First-principles data

Formula; Space group; Case; Method; Remark; Result; observed
AlGa8; P-1; -; r2SCAN meta-GGA; -; "width of the energy range where the principal components of Re ε differ in sign 0.00 eV; average interband contribution to Im(ε) in the 800–2500 nm range 74"; -
Al2V5C3; R-3m; -; r2SCAN meta-GGA; -; "unscreened plasma frequency 3.44 eV; r.m.s. Fermi speed 3.24 ×10⁵ m/s; interconnect figure of merit ρλ 15.5 ×10⁻¹⁶ Ω m²; smallest intraband plasma frequency 1.28 eV; largest intraband plasma frequency 4.12 eV; product of bulk resistivity and mean free path (ρ0λ) along the optimal axis 11.2 ×10⁻¹⁶ Ω m²"; -
Cu2Ga2TeS3; C2; (001) surface, ending in Cu over Te, from the bulk band edges; r2SCAN meta-GGA; -; surface electron affinity χ 3.94 eV; -
AuMn(110); P4/mmm; terminated by AuMn over AuMn; r2SCAN meta-GGA; -; E_surf 1.17 J/m^2; -
GaCuF6; R-3; -; r2SCAN meta-GGA; -; "lattice vibrational free energy at 50 K 58 meV per atom; lattice vibrational free energy at 100 K 57 meV per atom; lattice vibrational free energy at 200 K 48 meV per atom; lattice vibrational free energy at 298 K 30 meV per atom; lattice vibrational free energy at 600 K -60 meV per atom; lattice vibrational free energy at 1000 K -238 meV per atom"; -
AgLaZnCa; P4mm; -; r2SCAN+SOC; doubtful; mean Fermi velocity ⟨vF⟩ 3.333 10⁵ m/s; -
GaK3Cs6Sb4; P63/mmc; -; r2SCAN+rVV10; -; mean atomic volume 42.3 Å^3/atom; volume 42.82 Å³/atom (diffraction)
InSiS3; P-31m; 300 K; r2SCAN+rVV10; -; "lattice thermal conductivity κL 5.3 W/(m·K); κL (isotopically pure) 5.3 W/(m·K); κ_lat (grain size 100 nm) 2.8 W/(m·K); thermal diffusivity of the lattice 3.2 mm²/s; volumetric specific heat at constant volume 1.64 MJ/(m³ K); anharmonic phonon linewidth as a percentage of phonon frequency (weighted by heat capacity) 1.9"; -